compound	space group	case	lab value	theory	remark	result
Sc2NbRh5	Pbam	-	-	r²SCAN	-	CIE 1976 lightness 79; redness (a*) 0.00; CIELAB b* 4; C*_ab 4
V4Rh	C2/m	-	-	r²SCAN	metallic, and in good metals electrons carry most of the heat	K/μ 2.59; speed of longitudinal sound waves 6.60 km s⁻¹; speed of sound (transverse waves) 3.33 km s⁻¹; mean sound speed 3.73 km s⁻¹; Debye characteristic temperature 470 K; glass limit of κ_lat 1.3 W/mK
YScCTe	P-6m2	-	-	r²SCAN	-	4d-projected local density of states at the Fermi level per eV per yttrium atom 0.16; 3d-projected local density of states at the Fermi level per eV per scandium atom 0.21; 2p-projected local density of states at the Fermi level per eV per carbon atom 0.037; 5s-projected local density of states at the Fermi level per eV per tellurium atom 0.001; 5p-projected local density of states at the Fermi level per eV per tellurium atom 0.13
Ru2W3C2N3	P-6m2	using the Nb2W3C2N3 cell parameters	-	HSE	-	calculated E_g 0.00 eV
Na2SrCeTe4	P2/m	-	-	r²SCAN shifted to the HSE06 gap + spin-orbit coupling	-	calculated absorption onset energy minus bandgap 0.44 eV; photon energy at which the direct absorption coefficient reaches 10 μm⁻¹ 1.79 eV; optical absorption coefficient for vertical transitions at a wavelength of 589 nm 23 per μm; ideal solar cell efficiency for a 0.5 μm thick absorber with direct absorption only 20.3 %
SnSi3	P-6m2	-	-	PET-MAD-S 1.6 (machine-learned potential)	-	lowest zone-center optical phonon frequency (negative if imaginary) 52.39 cm⁻¹
PbSe(110) (Fm-3m)/Bi2O2Te(103) (I4/mmm) interface	-	-	-	r²SCAN+rVV10	-	work of separation 0.62 J/m²; shortest distance across the interface 2.36 Å
BaTiSe3	P63/mmc	holes	-	HSE06 + spin-orbit coupling	-	thermopower at 600 K for a doping level of 1e+18 cm⁻³ -33 μV K⁻¹; thermopower at 600 K for a doping level of 1e+19 cm⁻³ -25 μV K⁻¹; thermopower at 600 K for a doping level of 1e+20 cm⁻³ 47 μV K⁻¹; thermopower at 600 K for a doping level of 1e+21 cm⁻³ 104 μV K⁻¹
Zr2TiS3H3I3	Cm	-	-	MACE-MPA-0+D3(BJ) (machine-learned potential)	-	lowest zone-center optical phonon frequency (negative if imaginary) 98.06 cm⁻¹
Y4RuPd2	R-3m	-	-	r²SCAN	-	4d-projected local density of states at the Fermi level per eV per yttrium atom 0.51; 4d-projected local density of states at the Fermi level per eV per ruthenium atom 0.23; 4d-projected local density of states at the Fermi level per eV per palladium atom 0.13
Cu(001) deposited on Sr-terminated orthorhombic perovskite-type SrHfO3(010)	-	-	-	r²SCAN+rVV10	-	interface spacing 2.32 Å
La2Al3Si	Pmm2	-	-	r²SCAN	-	ε_2 at 3 eV excluding the intraband (Drude) term 15; ε_2 at 5 eV excluding the intraband (Drude) term 9.2
Rb2Sb3Te6	C2/m	-	-	r²SCAN+rVV10	-	ρ 5.08 g/cm³; energy above the convex hull of competing phases 36 meV/atom; cohesive energy E_c 2.70 eV per atom; total DOS at the Fermi energy 0.49 per eV per atom
wurtzite gallium(III) arsenide	-	-	-	r²SCAN + spin-orbit coupling	The undoped crystal's own electrons and holes change the coefficient by 10 μV/K or more up to 10¹⁸ per cm³ at 900 K, and the second set's often at heavier doping and lower temperature too. Those values hang on the gap, and on giving electrons and holes the same relaxation time. r2SCAN usually makes a gap too narrow. HSE06 gives these bands a gap of 1.23 eV	600 K conductivity-to-relaxation-time ratio (undoped) 0.00058 ×10¹⁸ per Ω m s; 900 K conductivity-to-relaxation-time ratio (undoped) 0.020 ×10¹⁸ per Ω m s
PbICl	Pnma	carriers: electrons	-	HSE	-	min[E_CB2(k) − E_CB1(k)] for k near the CBM (HSE06, up to 5 eV) 0.00 eV; HSE06 limited electron DOS mass 1.78 m₀
Fe2Al3Si	Fd-3m	-	-	r²SCAN	-	cell volume per atom 12.9 A^3/atom
AlTiAsO6	P42nm	-	-	HSE	-	net spin moment 0.00 μB per atom
germania	C2/m	+1% axial strain in the [001] direction	-	HSE	-	largest O–ligand distance in the first coordination shell 1.746 Å; mean transverse strain ε_trans -0.360 %
Cd7ZnTe8	F-43m	nickel on the zinc site, at the chemical potential limit most favorable to the defect	-	r²SCAN+rVV10 with HSE06 band edges	-	formation energy in the +1 charge state with the Fermi level at the valence band maximum 0.68 eV; formation energy in the 0 charge state with the Fermi level at the valence band maximum 0.74 eV; formation energy in the -1 charge state with the Fermi level at the valence band maximum 1.86 eV; formation energy in the -2 charge state with the Fermi level at the valence band maximum 3.92 eV
MnCoGa	I4mm	j: 0.5, double counting: fixed, bands: r2scan, kelvin: 600	-	r²SCAN+DMFT at 600 K with J = 0.5 eV and a fixed double counting, paramagnetic, with an assumed rate for phonons	-	DMFT resistivity in the paramagnetic state at 600 K 101 uOhm cm; thermopower S (DMFT, PM phase, 600 K) -1 μV K⁻¹
HfRu6Ga5	Cmmm	-	-	r²SCAN	-	mean interband ε″ (800–2500 nm) 23
Mo2SbS2	P21/m	-	-	r²SCAN	-	optical absorption per unit volume of a small spherical particle in water between 400 and 700 nm 6.9 μm²/μm³; optical absorption per unit volume of a small spherical particle in water between 700 and 1350 nm 4.5 μm²/μm³
PbFe2TeO6	Cmc21	-	-	HSE	-	mean AM spin splitting at the HSE06 level 0.015 eV
ZrTiCoPd	P4mm	-	-	r²SCAN	-	position of the reflectivity dip 480 nm; reflectance at the dip 46 %
NaReN2	P63/mmc	(0001) surface	-	r²SCAN+rVV10	may be polar	specific surface energy 2.72 J/m²
Cu3TiS4	P-43m	-	-	r²SCAN	-	modulus of rigidity 16 GPa; Young's modulus 43 GPa
KNaTe	Pnma	Te vacancy, in the growth that favours it most	-	r²SCAN+rVV10 with HSE06 band edges	further charges may be stable	formation energy in the +2 charge state with the Fermi level at the valence band maximum -2.40 eV; formation energy in the +1 charge state with the Fermi level at the valence band maximum -1.34 eV; formation energy in the 0 charge state with the Fermi level at the valence band maximum 0.76 eV
CaLa2Pt9	R-3m	-	-	r²SCAN	-	avg. Bader vol. (Ca) 13.5 Å^3; avg. Bader vol. (La) 19.4 Å^3; avg. Bader vol. (Pt) 19.7 Å^3
BaZrF6	Cmme	interstitial F	-	r²SCAN with HSE06 band edges	-	number of unpaired electrons in the +1 charge state 0.00; number of unpaired electrons in the 0 charge state 1; number of unpaired electrons in the -1 charge state 0.00
Mg3NiO4	Cmmm	temperature: 600 K	-	r²SCAN+U	-	median phonon MFP for thermal transport 38 nm; thermal-conductivity-weighted median phonon group velocity 5.1 km s⁻¹; median phonon scattering time for heat-carrying modes 6.2 ps
Y3GaO6	Cmc21	-	band gap 5.49 eV (powder, UV-visible absorption)	HSE	-	calculated E_g^dir 5.57 eV; calculated band gap including spin-orbit coupling 5.45 eV
SrAg2TeSe4	Imma	-	-	r²SCAN+rVV10	-	4d-projected local density of states at the Fermi level per eV per silver atom 0.12; 4d-projected local density of states at the Fermi level per eV per strontium atom 0.032; 5s-projected local density of states at the Fermi level per eV per tellurium atom 0.006; 5p-projected local density of states at the Fermi level per eV per tellurium atom 0.25; 4p-projected local density of states at the Fermi level per eV per selenium atom 0.23